First-principles data

[r²SCAN+rVV10] cubic ZnAl₂O₄ (110) grown on orthorhombic Bi₂Al₄O₉ (100): interfacial work of separation = 1.48 J/m^2, closest atomic contact across the interface = 1.85 Å, interfacial dipole = 1.98 eV
[DFT (r2SCAN)] Mn-Fe-Al compound Mn₂FeAl (Pmmm): Mn 3d PDOS at E_F (states/eV/Mn atom) = 0.39, Fe 3d PDOS at E_F (states/eV/Fe atom) = 0.68, Al 3p PDOS at E_F (states/eV/Al atom) = 0.28
[hybrid DFT (HSE06)] Ga₃O₃N (P1): calculated VBM–CBM gap = 2.59 eV
[DFT (r2SCAN)] silver cadmium oxide (Ag₃CdO₄) (P4̄3n): atomic volume = 13.3 Å^3/atom
[r²SCAN with HSE06 band edges] Dy deposited on ZnSe (001) (remark: this method failed a lab check: a barrier's change between two contacts on one III–V crystal; this method failed a lab check: a barrier's change between two nitrides or other such compounds on Si or Ge; 4f levels left out): E_c − E_F at the interface = 0.33 eV, E_F − E_v at the interface = 1.96 eV
[DFT (r2SCAN)] Sc-Mg compound ScMg₁₂ (I4/mmm): ε_2 at 3 eV excluding the intraband (Drude) term = 5.6, ε_2 at 5 eV excluding the intraband (Drude) term = 0.74
[PET-OMAD-S (machine-learned potential)] rock-salt GaTe (Fm-3m): atomic volume = 24.3 Å^3/atom; vs measured: GaTe (C2/m): volume = 29.94 Å³/atom (diffraction)
[DFT (r2SCAN)] ZrTiSbAs (P3̄m1): volume-normalized absorption cross section of a small nanosphere in water (400–700 nm) = 13 μm²/μm³, volume-normalized absorption cross section of a small nanosphere in water (700–1350 nm) = 5.7 μm²/μm³
[DFT (r2SCAN)] nickel iron sulfide (Ni₄FeS₄) (I4̄2m), (101) facet, half a layer of Ni termination above S, Ni, S and NiFe: mean of the two principal surface stresses (tension positive) = -1.4 N/m
[DFT (PBEsol)] wurtzite InSb (P63mc): lowest ω_opt(Γ) (< 0 if imaginary) = 28.09 cm⁻¹
[r²SCAN + SOC] Sr₃B₂N₄ (Pm3̄m): valence-band split-off energy = 0.025 eV, valence-band spin splitting = 0.00 meV, valence-band spin-splitting coefficient α = 0.00 eV Å, conduction-band spin splitting = 0.00 meV, conduction band spin splitting parameter α_c = 0.00 eV Å
[DFT (r2SCAN)] Ba-Zn-Ga compound Ba₄Zn₃Ga₅ (P6̄m2), (112̄8) facet: work function = 2.87 eV
[r²SCAN+rVV10] Rb-In-Bi compound Rb₃In₂Bi₃ (Cmcm): EFG tensor eigenvalue V_zz for In = 2.98 ×10²¹ V/m², η_Q(In) = 0.05, In quadrupolar coupling constant C_Q (absolute value) = 55.7 MHz, highest pure quadrupole resonance frequency of indium = 9.28 MHz
[DFT (r2SCAN)] chromium cobalt zinc carbide (CrCo₂ZnC) (P4/mmm): Cr 3d orbital occupancy per atom = 5.2, centre of gravity of the occupied Cr 3d states with respect to the Fermi energy = -2.38 eV, Co 3d orbital occupancy per atom = 7.8, centre of gravity of the occupied Co 3d states with respect to the Fermi energy = -2.31 eV, Zn 3d orbital occupancy per atom = 10, centre of gravity of the occupied Zn 3d states with respect to the Fermi energy = -7.27 eV
[PET-MAD-S 1.6 (machine-learned potential)] scandium aluminum nitride (ScAl₄N₅) (I4/m): bulk modulus B = 240 GPa
[DFT (r2SCAN)] strontium platinum gold arsenide (Sr₂Pt₄AuAs₃) (P4̄m2): calculated VBM–CBM gap = 0.00 eV
[r²SCAN+rVV10] film of tetragonal InGaAs₂ (100) [zincblende (110)] on tetragonal ZnSnAs₂ (110) (remark: not checked against measurements): band offset VBM(InGaAs₂) − VBM(ZnSnAs₂) = -0.03 eV, band offset CBM(InGaAs₂) − CBM(ZnSnAs₂) = -0.07 eV
[r²SCAN + SOC] antiperovskite Sr₃PbO (Pm3̄m), mobile holes (h⁺) (remark: The undoped crystal's own electrons and holes change the coefficient by 10 μV/K or more up to 10¹⁹ per cm³ at 300 K, up to 10¹⁹ at 600 K and up to 10²⁰ at 900 K, and the second set's often at heavier doping and lower temperature too. Those values hang on the gap, and on giving electrons and holes the same relaxation time. r2SCAN usually makes a gap too narrow. HSE06 gives these bands a gap of 0.02 eV): maximum S²σ/τ at 900 K for abs(S) ≥ 100 μV/K = 15 ×10¹⁰ W/(m K² s)
[r²SCAN+D3(BJ)] hafnium niobium selenide (HfNb₂Se₆) (C2/m), 2D form, thickness of 2 layers: energy of cleavage = 0.46 J/m^2
[r²SCAN + SOC] Ba₃CaGe₂O₈ (P3̄m1), mobile holes (h⁺) (remark: The holes are so heavy that they may hop rather than move in bands, which the calculation assumes): thermopower S with 1e+18 carriers/cm³ at 600 K = 862 uV/K, thermopower S with 1e+19 carriers/cm³ at 600 K = 664 uV/K, thermopower S with 1e+20 carriers/cm³ at 600 K = 466 uV/K, thermopower S with 1e+21 carriers/cm³ at 600 K = 271 uV/K
[DFT (r2SCAN)] CdPtPuO6 (P-31c): Cd 4d orbital occupancy per atom = 9.9, occupied Cd 4d band center relative to the valence band maximum = -6.97 eV, Pt 5d orbital occupancy per atom = 7.5, occupied Pt 5d band center relative to the valence band maximum = -4.28 eV, Pu 6d orbital occupancy per atom = 1.5, occupied Pu 6d band center relative to the valence band maximum = -4.54 eV
[DFT (r2SCAN)] silver cobalt selenide (AgCoSe₄) (P2/m): Co 3d PDOS at E_F (states/eV/Co atom) = 0.25, Ag 4d PDOS at E_F (states/eV/Ag atom) = 0.11, Se 4p PDOS at E_F (states/eV/Se atom) = 0.20
[r²SCAN+U] calcium manganese oxide (Ca₃Mn₂O₇) (Cmc2₁): modulus of elasticity in shear = 86.8 GPa, Young's modulus = 222 GPa, Poisson's ratio ν = 0.28, ρ = 4.28 g/cm3, inverse volume compressibility = 164 GPa, Ranganathan–Ostoja-Starzewski anisotropy index = 0.27
[DFT (r2SCAN)] layered perovskite Sr₂IrO₄: ρ = 7.37 g/cm3